When Tl3B3S10 (P-1, Z = 2, diffraction) is measured, the volume of the unit cell is 697.2 Å³.
When CsClO3 (R3m, hexagonal axes, 15 atoms per cell, 298 K, X-ray diffraction) is measured, the volume of the unit cell is 295 Å³.
When ScRh3 (Pm-3m, 4 atoms per cell, diffraction) is measured, the volume of the unit cell is 59.32 Å³.
Researchers measured NaBH5N (Pbca, Z = 8, 173 K, diffraction) and found that its volume of the unit cell is 608.3 Å³.
Researchers measured TiO2 (anatase, I41/amd, 12 atoms per cell) and found that its volume of the unit cell is 135.6 Å³.
Researchers measured CeMg12 (tetragonal, I4/mmm, 26 atoms per cell, powder X-ray diffraction) and found that its volume of the unit cell is 636.3 Å³.
Researchers measured KSnAs (P63mc, 6 atoms per cell, 298 K, powder XRD) and found that its volume of the unit cell is 186.7 Å³.
Researchers measured Ce2In8Rh (P4/mmm, Z = 1, 298 K, diffraction) and found that its volume of the unit cell is 266.8 Å³.
When RbEuS2 (α-NaFeO2 type, R-3m, hexagonal axes, 12 atoms per cell, X-ray diffraction) is measured, the volume of the unit cell is 335.6 Å³.
Researchers measured Pt3Ti (L1_2, Pm-3m, 4 atoms per cell) and found that its volume of the unit cell is 60.05 Å³.
When TlCdCl3 (Pnma, 20 atoms per cell, diffraction) is measured, the volume of the unit cell is 528.8 Å³.
Researchers measured SnTe (rock salt, Fm-3m, 8 atoms per cell, 300 K) and found that its volume of the unit cell is 250.4 Å³.
When KAlSi2O6 (leucite, I41/a, 160 atoms per cell) is measured, the volume of the unit cell is 2332 Å³.
Researchers measured ThCrB4 (Pbam, 24 atoms per cell, diffraction) and found that its volume of the unit cell is 258.2 Å³.
When MnAl2O4 (spinel, Fd-3m, Z = 8) is measured, the volume of the unit cell is 559.7 Å³.
Researchers measured U2Fe3Si (MgZn2 type, P63/mmc, Z = 2) and found that its volume of the unit cell is 176.9 Å³.